Calculated properties

gold (Au) in Im-3m, cubic, (110) facet, film 4.6 angstroms in thickness
functional: DFT (PBE)
remark: doubtful: it includes the strain energy of another functional's geometry
γ_surf: 0.7 J/m^2
experiment: Au (Fm-3m): mean surface energy = 1.39 J/m² (at melting point)

ThSnO3 in P4/nmm
functional: HSE06 hybrid DFT
calculated direct band gap: 3.04 eV

BaSnP in P4/nmm, tetragonal
functional: optB86b-vdW
magnetic moment per atom: 0.0 μB/atom

UB₂C in R-3m, rhombohedral
functional: DFT (PBE)
maximum local magnetic moment: 1.56 μB
saturation magnetization: 0.47 T
absolute spin polarisation at the Fermi level: 31 %
energy advantage of parallel spin alignment over the best alternative arrangement: 48 meV per magnetic atom

SnSSe in P3m1, trigonal, two-dimensional crystal, 1 layer thick
functional: PBE+D3(BJ)
cleavage energy: 0.3 J/m^2

MgSiO2(OH)2 in Pm
functional: r2SCAN meta-GGA
ρ_calc: 3.40 g/cm³
decomposition energy (negative if stable): 137 meV atom⁻¹
energy of cohesion: 5.00 eV atom⁻¹
experiment: MgSiO2(OH)2 (phase H, Pnnm): density = 3.466 g/cm³

TiTaVMoSi₈ in Pmm2, orthorhombic
functional: PET-MAD-S 1.6 (machine-learned potential)
average volume per atom: 14 Å³/atom

InAlPAs in Pmm2, orthorhombic, +1.5% equibiaxial strain in (001)
functional: DFT (PBEsol)
average volume per atom: 24 Å³/atom

boron-doped silicon grown at 1200 °C with a dopant concentration of 10^18.5 cm⁻³
functional: VASP (PBEsol)
log10 hole carrier concentration (cm-3): 18.50
acceptor binding energy: 0.0263 eV
log10 of the compensating charge concentration in cm⁻³: 13.04
supersaturation of the dopant: -0.553 eV

RbTl₄Br₅ in Cmcm, orthorhombic
functional: HSE06 hybrid DFT
calculated direct band gap: 3.27 eV
calculated band gap including spin-orbit coupling: 2.77 eV

cesium monoxide (Cs₂O) in P-62m, hexagonal
functional: DFT (PBE)
ρ_calc: 4.79 g/cm³
decomposition energy (negative if stable): 120 meV atom⁻¹
energy of cohesion: 2.38 eV atom⁻¹
experiment: Cs2O (R-3m): density = 4.65 g/cm³, cohesive energy = 2.5 eV per atom

Tl₂SnS₃ in Cmc2₁, orthorhombic
functional: r2SCAN meta-GGA
heat of formation: -0.5 eV atom⁻¹

Rb₂AgFeF₆ in Fm-3m, cubic
functional: r2SCAN meta-GGA
average volume per atom: 16 Å³/atom

Sr₂CoO₃Cl in Pmmn, orthorhombic
functional: r2SCAN meta-GGA
ρ_calc: 4.84 g/cm³
energy of cohesion: 5.01 eV atom⁻¹

Li₂W₄O₁₃ in C2, monoclinic
functional: HSE06 hybrid DFT
calculated direct band gap: 3.57 eV
calculated band gap including spin-orbit coupling: 3.02 eV

BaAlGeH in P3m1, trigonal, +2% (0001) biaxial strain, out-of-plane dimension fixed
functional: DFT (PBE)
conduction-band effective mass: 0.25 mₑ

Bi₄HgS₂I₂ in C2/m, monoclinic
functional: r²SCAN+D4
smallest energy separation to the next band among states near the valence band maximum: 0.00 eV
smallest principal effective mass of holes: 0.26 mₑ
mh* along the heaviest direction: 11.85 mₑ
energy separation to the next band at the valence band maximum: 0.01 eV
largest effective mass of either carrier type along any direction: 11.85 mₑ

LiSrP in P6₃/mmc, hexagonal
functional: PET-OMAD
MLIP-predicted thermal pressure coefficient αK_T at 300 K: 1.67 MPa/K

Lu₂Ni in I4/mcm, tetragonal
functional: r2SCAN meta-GGA
magnetic moment per atom: 0.0 μB/atom

TlPbF3 in R3c
functional: rev-vdW-DF2
heat of formation: -2.2 eV atom⁻¹

cubic BZO in Pm-3m, cubic
functional: SCAN
average volume per atom: 15 Å³/atom
experiment: volume = 14.73 Å³/atom (diffraction)

gallium orthoarsenate (GaAsO₄) in I-4, tetragonal
functional: HSE06 hybrid DFT
average volume per atom: 17 Å³/atom
experiment: GaAsO4 (P3121): volume = 13.63 Å³/atom (293 K, diffraction)

KCdScTe₃ in Cmcm, orthorhombic
functional: r2SCAN meta-GGA
remark: without LO-TO splitting
ω_max(Γ): 221 1/cm

SrCdOsO₅ in C2/c, monoclinic
functional: r2SCAN meta-GGA
energy advantage of parallel spin alignment over the best alternative arrangement: -52 meV per magnetic atom

Ir₂CuAl in P3m1, trigonal
functional: PET-OMat-S (machine-learned potential)
VRH shear modulus G: 99.87 GPa
modulus of elasticity (Hill average): 258.2 GPa
single-crystal elastic constant C11: 374.0 GPa
single-crystal elastic constant C12: 138.4 GPa
single-crystal elastic constant C13: 117.5 GPa
single-crystal elastic constant C33: 372.4 GPa

ordered GaAs₀.₅Sb₀.₅ in P3m1, trigonal, neutral Sb-on-Ga antisite (next to 1 As and 3 Sb), cell size N_atoms = 36
functional: DFT (PBE)
remark: doubtful
total spin magnetic moment of the cell: 0.467 μB
largest on-site spin moment: 0.043 μB

CsCaScTe₃ in Cmcm, orthorhombic
functional: DFT (PBE)
ρ_calc: 3.95 g/cm³
decomposition energy (negative if stable): 25 meV atom⁻¹
energy of cohesion: 3.66 eV atom⁻¹

strontium metaniobate (SrNb₂O₆) in P-31m, trigonal
functional: r2SCAN meta-GGA
heat of formation: -3.1 eV atom⁻¹

K6CdO4 in P63mc
functional: r²SCAN with independent particles and HSE06's gap
high-frequency dielectric constant ε∞ in the independent-particle approximation: 3.08
Abbe number: 13.2
difference in optical absorption threshold between polarizations: 0.02 eV
maximum theoretical power conversion efficiency (PCE) of a solar absorber layer 500 nm thick: 4.0 %
optical absorption coefficient α at 589 nm: 0.00 per μm

beryllium telluride (BeTe) in F-43m, cubic, under uniaxial strain of +0.5% in the [111] direction
functional: GFN1-xTB (tight binding)
average volume per atom: 21 Å³/atom

Ca2AuIn in Fm-3m
functional: r2SCAN meta-GGA
ρ_calc: 6.32 g/cm³
decomposition energy (negative if stable): 84 meV atom⁻¹
energy of cohesion: 3.13 eV atom⁻¹
DOS at EF: 0.53 per eV per atom

Fe3O4 in C2/m
functional: r²SCAN+U
ρ_calc: 5.06 g/cm³
decomposition energy (negative if stable): 66 meV atom⁻¹
experiment: Fe3O4 (inverse spinel, Fd-3m): density = 5.2 g/cm³